Ba3ZnSb2O9 [P63/mmc]
functional: r²SCAN
mean atomic volume: 14 Å^3/atom
measured: volume = 14.29 Å³/atom (diffraction)

Pt2Al [Pnma]
functional: r²SCAN
bulk modulus B: 224 GPa

orthorhombic CaNb2O4(010)/orthorhombic SrCaSi(101) heterojunction
functional: r²SCAN+rVV10 with HSE06 band edges
ΔEv (CaNb2O4 relative to SrCaSi): -0.02 eV
ΔEc (CaNb2O4 relative to SrCaSi): 1.23 eV

O2ClF [Cc]
functional: DFT-LDA
theoretical direct gap Eg,dir: 4.102 eV

Ba5SrTe6 [C2/m]
functional: r²SCAN+SOC
undoped Seebeck coefficient at 900 K: -298 μV/K

Ca2MnO4 [Pbam]
functional: r²SCAN+U
mean Bader atomic volume of calcium: 11.3 Å^3
mean Bader atomic volume of manganese: 7.2 Å^3
mean Bader atomic volume of oxygen: 13.1 Å^3

Ti4Zn [I4/mmm]
functional: GGA-PBEsol
bulk modulus B: 116 GPa

Sr4In2N [I41/amd]
functional: r²SCAN
bulk modulus B: 37 GPa

Ca2GeSiN4 [I-4], V on Ge's site
functional: r²SCAN with HSE06 band edges
zero-phonon line (ZPL) for hole capture at q = 0: 2.84 eV
relaxation energy E_rel (hole capture, initial charge 0): 1.02 eV
mean phonon energy Eph for capture of a hole by the 0 charge state: 68 meV
classical activation energy for non-radiative capture of a hole by the defect with charge 0: 0.80 eV
PL peak position for radiative hole capture by the 0 charge state: 1.81 eV
emission bandwidth at room temperature for hole capture by a center of charge 0: 0.67 eV

Sn(100) on Ta-ended TaN(0001) (ε-TaN structure)
functional: r²SCAN+rVV10
work of separation (WoS): 3.67 J/m2
adhesion work (no more than twice the surface energy of the metal): 1.19 J/m2
contact angle: 0 deg
interfacial distance: 2.15 Å

Ag6NiF8 [R-3]
functional: r²SCAN+U and HSE06
highest polar longitudinal optical phonon frequency: 425 cm⁻¹

RhPdCuAl [F-43m]
functional: r²SCAN
CIELAB lightness: 79
CIE a*: -2
CIELAB b*: 2
colour coordinate C* (CIELAB): 2

(010) BaCuBiSe3 surface [P21/m], d_slab = 10.4 Å
functional: DFT-LDA
remark: doubtful: it includes the strain energy of another functional's geometry
surface formation energy: 0.6 J/m2

C10H9N3O3 [P-1]
functional: r²SCAN+rVV10
energy above the convex hull: 261 meV/atom
E_coh: 5.06 eV per atom
density: 1.65 g/cc

KNaPbF6 [P-31c]
functional: r²SCAN
mean Bader atomic volume of potassium: 21.0 Å^3
mean Bader atomic volume of sodium: 8.3 Å^3
mean Bader atomic volume of lead: 13.1 Å^3
mean Bader atomic volume of fluorine: 18.6 Å^3

LaTh2Si6 [I41/amd], (112) surface
functional: r²SCAN
electron work function: 3.6 eV

MgCdCr4Se8 [F-43m]
functional: r²SCAN
E_f: -0.9 eV per atom

Nd6N3S4Br [Pnma]
functional: r²SCAN
conduction-band effective mass along a: 1.4 m₀
b-axis electron effective mass: 1.4 m₀
me* along c: 15 m₀

KCuHgF6 [P312]
functional: r²SCAN
nearest-neighbour Cu–F distance: 1.89 Å
nearest-neighbour Hg–F distance: 2.30 Å
nearest-neighbour K–F distance: 2.67 Å

Ba7I2Br12 [P-6]
functional: r²SCAN+rVV10
modulus of rigidity: 11.3 GPa
elastic modulus (E): 30.0 GPa
Poisson's ratio σ: 0.33
density: 4.88 g/cc
bulk modulus B: 29.4 GPa
elastic anisotropy index Aᵁ: 0.08

C10H6Cl6CuN2 [C2/c]
functional: r²SCAN+rVV10
average net Bader charge per Cu atom: 1.03 e
average net Bader charge per C atom: 0.27 e
average net Bader charge per N atom: -1.30 e
average net Bader charge per H atom: 0.14 e
average net Bader charge per Cl atom: -0.33 e

Rb2NpO4 [I4/mmm]
functional: r²SCAN+U
average net Bader charge per Rb atom: 0.86 e
average net Bader charge per Np atom: 2.81 e
average net Bader charge per O atom: -1.13 e

K3Dy3US8 [R-3m]
functional: r²SCAN+rVV10 shifted to the HSE06 gap
long-wavelength index of refraction: 2.07
ion-clamped dielectric constant: 4.27
optical constant n at 589 nm: 2.14
long-wavelength birefringence: 0.144
Δn at 589 nm: 0.182
E_onset (direct absorption, α = 1/μm): 2.77 eV

Ba2AgAl3 [Cm]
functional: r²SCAN
product of resistivity and electron mean free path along the least favourable axis: 56.7 ×10⁻¹⁶ Ω m²

a-Hf2Si2N2O5, native O interstitial, mean across sites
functional: HSE
remark: this method failed its lab check in oxides; a learned potential made the glass
transition level ε(0/2-) measured from the VBM: 1.64 eV
transition level ε(0/2-) measured down from the CBM: 2.75 eV

Pb4Sn4Se2Te3S3 [C2/m]
functional: CAM-B3LYP
theoretical VBM–CBM gap: 2.2 eV

HfTaMoO6 [P-31c]
functional: r²SCAN+U
remark: without LO-TO splitting
maximum zone-center phonon frequency (no LO-TO splitting): 748 cm⁻¹

NaPb2AcSe4 [I4/mmm]
functional: r²SCAN+rVV10
conduction-band effective mass parallel to the ab plane: 0.13 m₀
me* along c: 0.78 m₀

Cu2HgIn2S5 [Cm], temp. 300 K
functional: r²SCAN
κL,a: 1.1 W/m·K
b-axis lattice thermal conductivity: 2.2 W/m·K
c-axis lattice thermal conductivity: 1.1 W/m·K

triiron aluminide [R-3m]
functional: r²SCAN
density: 6.67 g/cc
formation energy ΔEcp relative to the most competing phases: -5 meV/atom
E_coh: 4.58 eV per atom
N(EF): 0.39 per eV per atom
measured: Fe3Al (Fm-3m): density = 6.7 g/cm³

Ag2BeGeO4 [I-4]
functional: r²SCAN+SOC
remark: The undoped crystal's own electrons and holes change the coefficient by 10 μV/K or more up to 10¹⁹ per cm³ at 900 K, and the second set's often at heavier doping and lower temperature too. Those values, of which some even have their sign reversed, hang on the gap, and on giving electrons and holes the same relaxation time. r2SCAN usually makes a gap too narrow. HSE06 gives these bands a gap of 2.16 eV
intrinsic electrical conductivity in the a direction divided by the relaxation time at 600 K: 0.0011 ×10¹⁸ per Ω m s
intrinsic electrical conductivity in the a direction divided by the relaxation time at 900 K: 0.048 ×10¹⁸ per Ω m s
intrinsic electrical conductivity in the c direction divided by the relaxation time at 600 K: 0.00095 ×10¹⁸ per Ω m s
intrinsic electrical conductivity in the c direction divided by the relaxation time at 900 K: 0.042 ×10¹⁸ per Ω m s

YIrAl5 [P4/mmm]
functional: r²SCAN
energy below which phonons contribute half of the electrical resistivity at 77 K: 16 meV